* Hf₇SrO₁₅ [P1̄, no. 2]: an estimate of Ce³⁺'s light (PBEsol ΔSCF and a learned potential's force constants) estimated Stokes shift of Ce³⁺ 0.21 eV, estimated width of each of Ce³⁺'s two emission bands at 300 K 192 meV
* GdLiK₂H₆ [Fm3̄m, no. 225]: an estimate of Ce³⁺'s light (r2SCAN+U ΔSCF and a learned potential's force constants) (remark: in a strongly distorted host) estimated Stokes shift of Ce³⁺ 0.32 eV, estimated width of each of Ce³⁺'s two emission bands at 300 K 326 meV